First-principles data

## Hf2ZrS3Se3 in P3m1, at 2 GPa
rVV10 results
calculated energy gap: 0.19 eV

## Sb2Se3 in C2/m
HSE06+D3 results
calculated energy gap: 0.43 eV
observed: Sb2Se3 (phase not stated): band gap 1.2 eV (direct, approximate)

## Hf7Mo in P4/mmm
PBEsol+DMFT results
calculated energy gap: 0.00 eV

## KCaTbBr6 in P-31c
HSE06 results
remark: 4f levels left out
calculated energy gap: 5.69 eV

## C14H11Cl2NO in Cc
HSE06 results
calculated energy gap: 4.44 eV

## Mn3Si in Pm-3n, at 8 GPa
HSE06 results
remark: doubtful: the cell isn't fully relaxed
calculated energy gap: 0.00 eV
observed: Mn3Si (Fm-3m) at ambient pressure: band gap 0 eV (a metal, no gap)

## Sr4GaSi3 in Pmm2
PBEsol+D3(BJ) results
calculated energy gap: 0.00 eV

## RbPbAuS2 in Cmme
HSE06 results
calculated energy gap: 0.84 eV